Calculated properties

| Crystal | Space group | Case | Method | Result | experiment |
|---|---|---|---|---|---|
| Y₃NiSi₃ | C2/m | - | r²SCAN | bulk modulus 99 GPa | - |
| La₂Se₂HF | P-6m2 | - | r²SCAN | bulk modulus 80 GPa | - |
| strontium borohydride | Pbcn | - | r²SCAN | gap slope with pressure -49.3 meV/GPa; computed gap slope with log volume 1.16 eV; computed least direct gap slope with log volume 1.14 eV; hydrostatic bulk modulus 23.5 GPa | - |
| La₂IrAgAl | P2₁/m | - | r²SCAN | states at the Fermi level 0.74 per eV per atom | - |
| CsPaSe₂ | P2₁/m | - | r2SCAN+rVV10 | states at the Fermi level per eV per atom of its element (Pa 6d) 0.31; states at the Fermi level per eV per atom of its element (Pa 5f) 1.52; states at the Fermi level per eV per atom of its element (Se 4p) 0.028 | - |
| hafnium oxide | P4₂/nmc | - | r²SCAN | computed least direct gap 5.33 eV | HfO2 (phase not stated): smallest direct gap 5.9 eV |
| Fe4Rh | R-3m | - | r²SCAN | interband ε2 (0.5 eV) 45; interband ε2 (0.75 eV) 38; interband ε2 (1 eV) 35; interband ε2 (1.25 eV) 28; interband ε2 (1.5 eV) 27; interband ε2 (2 eV) 21 | - |
| Ba2SnSb2 | Cmc21 | - | r2SCAN+rVV10 | rms displacement at 298 K (Ba, a) 0.124 Å; rms displacement at 298 K (Ba, b) 0.126 Å; rms displacement at 298 K (Ba, c) 0.124 Å; rms displacement at 298 K (Sn, a) 0.115 Å; rms displacement at 298 K (Sn, b) 0.124 Å; rms displacement at 298 K (Sn, c) 0.126 Å | - |
| Sr₂PdAuGa₄ | Amm2 | - | r²SCAN | shear modulus 24.6 GPa; Young's modulus 64.3 GPa; Poisson ratio 0.31; density 7.10 g/cm³; hydrostatic bulk modulus 51.6 GPa; universal anisotropy index 1.1 | - |
| zinc blende ZnSe | F-43m | ε_biax = -1% in the (110) plane | r²SCAN | density 5.340 g/cm³; mean distance to the nearest neighbour 2.439 Å; shortest distance from Se to its first shell of neighbours 2.439 Å; longest distance from Se to its first shell of neighbours 2.447 Å; strain normal to the (110) plane 0.779 % | unstrained ZnSe (cubic, F-43m): density 5.26 g/cm³ |
| La₂Cu₂Au₃ | Cmcm | - | r²SCAN | electrons per atom (filled shells, La 5d) 2.3; band centre from the Fermi level (filled shells, La 5d) -2.82 eV; electrons per atom (filled shells, La 4f) 0.2; band centre from the Fermi level (filled shells, La 4f) -2.45 eV; electrons per atom (filled shells, Cu 3d) 9.8; band centre from the Fermi level (filled shells, Cu 3d) -2.68 eV | - |
| Cs₂NaMnO₄ | P2₁/m | - | r2SCAN+U | magnetisation 0.15 T | - |
| CsLaMgBr₆ | P-31c | - | r2SCAN+rVV10 | mean Bader charge (Cs) 0.88 e; mean Bader charge (La) 2.03 e; mean Bader charge (Mg) 1.72 e; mean Bader charge (Br) -0.77 e | - |
| Sc₃IrGa₂AlGe₂ | Amm2 | - | r²SCAN | reflectance (450 nm) 51 %; reflectance (550 nm) 50 %; reflectance (633 nm) 48 %; reflectance (650 nm) 48 % | - |
| chalcopyrite CdGeAs2 | I-42d | - | r2SCAN+D3 | longitudinal speed of sound 4.35 km/s; transverse speed of sound 2.37 km/s; Debye temperature 267 K | longitudinal speed of sound 3.78 km/s, Debye temperature 240.9 K (chalcopyrite, calorimetric, extrapolated to 0 K) |
| rubidium iodate | Pmn2₁ | - | MACE-MPA-0 (machine-learned potential) | volume 20.0 Å³ per atom | RbIO3 (Pm-3m): volume 18.47 Å³/atom (diffraction) |
| Sr2CaZn4Ga3 | P-4m2 | - | r²SCAN | density 5.05 g/cm³ | - |
| Be (0001)/calcium hexaboride-type YB₆ (111) interface | - | - | r2SCAN+rVV10 | work of separation 2.46 J/m²; work of adhesion (at most twice the metal's surface energy) 2.46 J/m²; contact angle 77 degrees; spacing 1.64 Å | - |
| R-3c AlF3(10-11) on P41212 TeO2(101), fit 2 | - | - | r2SCAN+rVV10 with HSE06 band edges | valence offset (film less substrate) -3.58 eV; conduction offset (film less substrate) 3.04 eV | - |
| Mg₂Pd₈Sb | C2/m | - | r²SCAN | electrons per atom (filled shells, Pd 4d) 9.5; band centre from the Fermi level (filled shells, Pd 4d) -2.74 eV; electrons per atom (filled shells, Sb 5s) 1.6; band centre from the Fermi level (filled shells, Sb 5s) -10.23 eV; electrons per atom (filled shells, Sb 5p) 3.2; band centre from the Fermi level (filled shells, Sb 5p) -4.66 eV | - |
| GdPd₂Si₂ | I4/mmm | - | r²SCAN | highest phonon frequency 436 cm-1; mean phonon frequency 188 cm-1; Debye temperature of the mean phonon frequency 360 K; widest phonon gap 84 cm-1; zero point energy 34.9 meV/atom; isochoric specific heat at 298 K 0.269 J/(g K) | - |
| potassium hexafluoroplatinate(IV) | P-3m1 | - | r²SCAN | strongest infrared line 565 cm-1; strongest infrared line's intensity 679 km/mol; total infrared intensity 1327 km/mol; highest polar longitudinal frequency 614 cm-1 | - |
| HgAs₂ | C2/m | - | r2SCAN+rVV10 | field gradient Vzz (As) -9.84 ×10²¹ V/m²; field gradient's asymmetry (As) 0.50; quadrupole coupling size (As) 74.0 MHz; highest NQR line (As) 38.5 MHz | - |
| Ag2AuGeTe4 | I-42m | - | r2SCAN+rVV10 | wavelength (dip in reflectance) 580 nm; reflectance (dip in reflectance) 21 % | - |